Calculated properties

crystal & space group & case & theory & remark & result & measured \\
\hline
AgScO$_2$ & P6$_3$/mmc & - & G0W0 with spin-orbit coupling & - & calculated band-gap energy 3.70 eV & AgScO2 (R-3m): optical gap 3.8 eV (powder, diffuse reflectance) \\
BaHgSe2 & Pnma & - & r2SCAN+rVV10 & - & volume per atom 31.2 Å^3/atom & BaHgSe2 (Pmc21): volume 30.76 Å³/atom (153 K, diffraction) \\
NiTeO$_3$ & Pnma & - & DFT-r2SCAN & - & density 6.71 g/cm³; formation energy ΔE$_{cp}$ relative to the most competing phases 44 meV atom⁻¹; atomisation energy per atom 4.18 eV/atom & - \\
BAlN2 & P-4m2 & - & DFT-PBEsol & doubtful & harmonic mean of the directional hole effective masses 0.714 mₑ & - \\
BaNb6S8 & P-3 & - & r2SCAN+rVV10 & - & volume per atom 18.3 Å^3/atom & - \\
WNbGeSi3 & P4mm & - & PET-OMat-S (machine-learned potential) & - & B$_0$ 177 GPa & - \\
GaB$_3$P$_4$ & P-43m & - & PET-OMat-S (machine-learned potential) & - & VRH shear modulus G 97.42 GPa; VRH Young's modulus 233.1 GPa; highest zone-center phonon frequency of the computed cell 696.5 1/cm; mixing enthalpy with respect to F-43m BP and F-43m GaP 216.3 meV atom⁻¹; Poisson's ratio ν$_H$ in the Hill approximation 0.196; H$_V$ (empirical estimate) 14.71 GPa & - \\
Li$_2$PdAu$_2$ & R-3m & - & DFT-r2SCAN & - & minimum over directions of the r2SCAN phonon-limited resistivity ρ at 300 K 2.61 μΩ·cm; ρ$_{max}$/ρ$_{min}$ over crystal directions in r2SCAN 11.34; r2SCAN electron-phonon resistivity at 77 K in the Ziman approximation 0.76 μΩ·cm; temperature coefficient of the phonon-limited resistivity at 300 K in r2SCAN 0.354 % per K; Drude relaxation time at 300 K (r2SCAN) 25.5 fs; unscreened plasma frequency ω$_p$ from the r²SCAN functional 7.15 eV & - \\
β-InSe & P6$_3$/mmc & isolated sheet, 1L & PBE+D3(BJ) & - & cleaving energy 0.29 J/m2 & - \\
NaSr$_3$NbO$_6$ & R-3c & - & DFT-r2SCAN & - & density 4.93 g/cm³; formation energy ΔE$_{cp}$ relative to the most competing phases -36 meV atom⁻¹; atomisation energy per atom 5.70 eV/atom & - \\
Sn$_3$STe$_2$ & P-3m1 & - & PET-OMAD-S (machine-learned potential) & - & B$_0$ 49 GPa & - \\
InAuPdSn & P3m1 & - & PET-MAD-S 1.6 (machine-learned potential) & - & volume per atom 21.2 Å^3/atom & - \\
O3PbPt & Fd-3m, cubic & - & DFT-r2SCAN & - & density 10.86 g/cm³; atomisation energy per atom 4.23 eV/atom; density of states at the Fermi level 0.50 per eV per atom & - \\
BiSbTe$_3$ & R3m & isolated sheet, 1L & PBE+D3(BJ) & - & calculated band-gap energy 0.83 eV & - \\
TlScSe2 & P-3m1 & - & DFT-HSE06 & - & calculated smallest direct gap 2.18 eV & - \\
Mn$_2$Ir$_2$Al & I4/mmm & - & DFT-r2SCAN & - & net magnetization 0.00 μB per atom & - \\
KCu$_3$S$_2$ & C2/m & - & DFT-HSE06 & - & formation enthalpy -0.61 eV/atom & - \\
PbTiO$_3$ & P4mm & under biaxial strain of +0.75% in the (001) plane & PBEsol on HSE06 bands with spin–orbit coupling & - & Tr(μ$_h$)/3 at T = 300 K 87.18 cm2/V·s; hole mobility at 300 K averaged over directions in the strained plane 108.2 cm2/V·s; 300 K hole mobility in the direction normal to the strained plane 45.24 cm2/V·s & - \\
Na$_4$H$_3$F & Pm-3m & - & PET-OMAD-S (machine-learned potential) & - & transverse elastic wave velocity in the polycrystal 3.673 km s⁻¹; θ$_D$ from elastic constants 507.4 K & - \\
SrLa$_2$Sn$_2$As$_4$ & P-3m1 & - & r2SCAN+rVV10 & - & formation enthalpy -1.12 eV/atom & - \\
fcc Cu & - & - & optB86b-vdW & - & electronic density of states near the Fermi level (within about 0.2 eV) 0.296 states/eV per atom; ⟨v$_F$⟩ 11.07 10⁵ m/s; isotropically averaged Drude plasma energy 9.064 eV; orientation-averaged ρλ product 6.653 10⁻¹⁶ Ω m² & plasma energy 8.76 eV (Drude fit to optical data) \\
monoclinic NaSbS2 & C2/c & - & r2SCAN+rVV10 with independent particles and HSE06's gap, where absorption reaches 1 per μm & 0.33 eV above the gap & absorption onset (α = 1 μm⁻¹) 1.71 eV & - \\
LaEuAl4 & F-43m & - & DFT-r2SCAN & - & volume per atom 22.0 Å^3/atom & - \\
La$_2$SnSe$_4$ & I2$_1$2$_1$2$_1$ & - & r2SCAN, of the electrons alone, at long wavelengths & - & optical birefringence 0.157; index of refraction (n) 3.205 & - \\
TiWBr$_6$ & P4$_2$/m & - & r2SCAN+U+rVV10 & - & largest altermagnetic band splitting 0.42 eV; mean altermagnetic spin-splitting energy ⟨ΔE⟩ 0.126 eV; energy of the lowest non-altermagnetic order relative to the lowest altermagnetic order 0.1 meV per magnetic atom & - \\
Ca$_3$Mg$_3$W$_2$O$_{12}$ & R3 & - & DFT-r2SCAN & - & net magnetization 0.00 μB per atom & - \\
AlB2N2P & I-4m2 & - & DFT-r2SCAN & - & calculated direct gap E$_g$,dir 1.486 eV & - \\
Br4Cs2I2Pd & I4/mmm, tetragonal & - & r2SCAN+rVV10 & - & net magnetization 0.00 μB per atom & - \\
Cd$_3$MnS$_4$ & P3m1 & - & r2SCAN+rVV10 & - & maximum local magnetic moment 4.21 μB; net magnetization 0.00 T; ferromagnetic stabilization energy relative to the lowest competing magnetic order -74 meV per magnetic atom & - \\
MgScAlO$_4$ & R3m & - & DFT-r2SCAN & - & shear modulus 81 GPa; Young's modulus E 211 GPa & - \\
NbS$_2$ & - & isolated sheet & DFT (LDA) & - & electronic density of states near the Fermi level (within about 0.2 eV) 0.646 states/eV per atom & - \\
La3HfGe2As3 & P63/mcm & - & DFT-r2SCAN & - & volume per atom 24.2 Å^3/atom & - \\